First-principles data

| Formula | Space group | System | Method | Remark | Result | experiment |
|---|---|---|---|---|---|---|
| Na2Ag2GeSn | P-6m2 | - | HSE06 hybrid DFT | - | formation energy 0.0 eV/atom | - |
| Ni2AgIn2 | P4/mbm | - | r2SCAN meta-GGA | - | nickel electric field gradient (Vzz) -1.27 ×10²¹ V/m²; asymmetry parameter η of the Ni EFG tensor 0.97; magnitude of e²qQ/h at the Ni site 4.97 MHz; highest-frequency Ni NQR line 2.84 MHz; silver electric field gradient (Vzz) 6.72 ×10²¹ V/m²; asymmetry parameter η of the Ag EFG tensor 0.00 | - |
| Ti2TaSn | Cmcm | - | AM05 | doubtful: it includes the strain energy of another functional's geometry | formation energy -0.3 eV/atom | - |
| K2CaSn2S4 | C2/m | - | r2SCAN + spin-orbit coupling | - | VB spin splitting 0.00 meV; linear spin-splitting coefficient for holes 0.00 eV Å; conduction-band spin splitting 0.00 meV; spin-splitting coefficient αCB 0.00 eV Å | - |
| Zr8O2N3 | R-3m | temperature: 300 | Boltzmann equation in r2SCAN | without scattering by electrons; metallic, and in good metals electrons carry most of the heat; the lattice part leaves out scattering by electrons, so may be too high | Tr(κL)/3 (r2SCAN, T = 300 K) 16.9 W/(m K); r2SCAN BTE phonon thermal conductivity κph in the direction of poorest heat conduction at room temperature 12.15 W/(m K); ratio of κL in the most conductive direction to that in the least conductive at room temperature (Boltzmann transport, r²SCAN) 1.58 | - |
| Ge5Se4S | C2/m | - | HSE06 hybrid DFT | - | computed minimum direct energy gap 0.15 eV; computed E_gap with SO coupling 0.13 eV; computed spin-orbit-corrected direct band-gap energy 0.13 eV | - |
| cubic CsPbCl3 | Pm-3m | - | SevenNet-0 (machine-learned potential) | - | V/N 38 Å³ per atom | volume 35.22 Å³/atom (diffraction) |
| In3AlN4 | Cm | Si on Al's site, in equilibrium with the phases into which the crystal would decompose | r2SCAN with HSE06 band edges | further charges may be stable | formation energy in the +1 charge state with the Fermi level at the valence band maximum -1.22 eV; formation energy in the 0 charge state with the Fermi level at the valence band maximum 0.18 eV | - |
| Rh7AsP3 | I4/mmm | - | r2SCAN meta-GGA | - | crystallographic density Dx 8.84 g/cm^3; energy above the lowest-energy combination of other phases 39 meV per atom; atomisation energy per atom 5.40 eV/atom; density of states at the Fermi level 0.32 per eV per atom | - |
| KBePO4 | Pna21 | N on O's site, site 4a at 0.25 0.04 0.23 | r2SCAN with HSE06 band edges | - | unpaired-spin count for q = +2 1; unpaired-spin count for q = +1 0.00; unpaired-spin count for q = 0 1; unpaired-spin count for q = -1 0.00 | - |
| Y2Ta4Zn3N3 | C2/c | - | r2SCAN meta-GGA | - | per-atom electron population of the occupied N(2p) states 4.0; centroid of the occupied N 2p PDOS (EF = 0) -6.19 eV | - |
| K5AtO6 | C2/m | - | r2SCAN meta-GGA | - | formation energy relative to the convex hull 0.0 meV per atom; crystallographic density Dx 3.87 g/cm^3; formation energy with SOC -1.222 eV/atom | - |
| Sr3Mg2 | P4/mmm | (110)-oriented surface, 11.8 Å film | HSE06 hybrid DFT | doubtful: it includes the strain energy of another functional's geometry | surface energy γ 0.5 J m-2 | - |
| Ba2Pd6AuSi | C2/m | - | r2SCAN meta-GGA | - | barium electric field gradient (Vzz) 2.10 ×10²¹ V/m²; magnitude of e²qQ/h at the Ba site 12.0 MHz; highest-frequency Ba NQR line 6.05 MHz; silicon electric field gradient (Vzz) -4.95 ×10²¹ V/m²; asymmetry parameter η of the Si EFG tensor 0.35 | - |
| YAG (Y3Al5O12) | - | Cl replacing O, in the growth that favours it most | r2SCAN with HSE06 band edges | further charges may be stable | formation energy in the +1 charge state with the Fermi level at the valence band maximum -1.75 eV; formation energy in the -1 charge state with the Fermi level at the valence band maximum 10.35 eV | - |
| amorphous Ta62Al27Ba11 oxide | - | - | r2SCAN+rVV10 | a learned potential made the glass | mass density ρm 6.48 g/cm^3 | - |
| La2AgIn3 | P3m1 | - | r2SCAN meta-GGA | - | formation energy -0.6 eV/atom | - |
| TeO2F2 | P4/mmm | - | rVV10 | - | V/N 19 Å³ per atom | - |
| GeTe | P3m1 | sheet, 3 layers | vdW-DF-C09 | - | computed band gap Eg 0.0 eV | bulk GeTe (R3m): optical gap 0.8 eV (crystalline, approximate absorption edge, probably Burstein-shifted above the true gap) |
| GdWO4 | Cmmm | - | r2SCAN meta-GGA | - | magnetic moment per atom 1.2 μB per atom | - |
| BaAgInF6 | P312 | holes | HSE06 + spin-orbit coupling | The holes are so heavy that they may hop rather than move in bands, which the calculation assumes | peak thermoelectric power factor per relaxation time at room temperature 1.7 ×10¹⁰ W/(m K² s); peak thermoelectric power factor per relaxation time at 600 K 1.2 ×10¹⁰ W/(m K² s); peak thermoelectric power factor per relaxation time at 900 K 0.90 ×10¹⁰ W/(m K² s) | - |
| Bi2(SO4)(TeO3)2 | C2/c | - | r2SCAN meta-GGA | - | low-frequency dielectric constant 17 | - |
| cubic Laves phase ScNi2 | - | - | BEEF-vdW, with its ensemble's spread | - | formation energy -0.5 eV/atom | formation enthalpy -129 kJ/mol, or -0.4457 eV/atom (powder, direct synthesis calorimetry) |
| Co5Ga6 | Immm | (112)-oriented surface | r2SCAN meta-GGA | - | workfunction 4.5 eV | - |
| Hg4CdSe2Te3 | Imm2 | - | DFT-LDA | - | lowest Γ-point phonon frequency excluding acoustic modes (imaginary reported as negative) 16.24 cm⁻¹ | - |
| ZnAl2Se3S | P1 | at 600 K | r2SCAN meta-GGA | - | phonon thermal conductivity 4.9 W/(m K); isotope-pure lattice thermal conductivity (LTC) 5.0 W/(m K); lattice thermal conductivity at a grain size of 100 nm 2.8 W/(m K); phonon thermal diffusivity Dph 2.9 mm²/s; heat capacity at constant volume (Cv) 1.72 MJ/(m³ K); heat-capacity-weighted anharmonic linewidth-to-frequency ratio in percent 2.3 | - |
| Ge2Bi2S5 | R3m | - | r2SCAN+rVV10 | - | formation energy -0.3 eV/atom | - |
| SnGeAsTe glass (atomic ratio Sn:Ge:As:Te = 8:41:20:31) | - | - | r2SCAN+rVV10 | a learned potential made the glass | harmonic heat capacity at 100 K 0.196 J g⁻¹ K⁻¹; harmonic heat capacity at 150 K 0.229 J g⁻¹ K⁻¹; harmonic heat capacity at 200 K 0.243 J g⁻¹ K⁻¹; harmonic heat capacity at 250 K 0.251 J g⁻¹ K⁻¹; harmonic heat capacity at room temperature 0.255 J g⁻¹ K⁻¹; harmonic heat capacity at 400 K 0.260 J g⁻¹ K⁻¹ | - |
| GaAl4N5 | Imm2 | - | DFT (PBEsol) | - | V/N 11 Å³ per atom | - |
| Pb4SSe2Te | P4/mmm | +1% biaxial strain in the (001) plane | GFN1-xTB (tight binding) | - | energy difference ΔE with respect to the unstrained lattice 4.671 meV per atom; mean in-plane stress σ∥ (positive = tensile) 2.811 GPa | - |
| BaScSiF | P4/nmm | - | r2SCAN meta-GGA | - | lowest Γ-point phonon frequency excluding acoustic modes (imaginary reported as negative) 62.27 cm⁻¹ | - |
| Ca2VO4Cl | Pbcm | Pm replacing Ca, site 4c at 0.12 0.25 0, in the growth that favours it most | r2SCAN with HSE06 band edges | further charges may be stable | formation energy in the +1 charge state with the Fermi level at the valence band maximum -3.29 eV | - |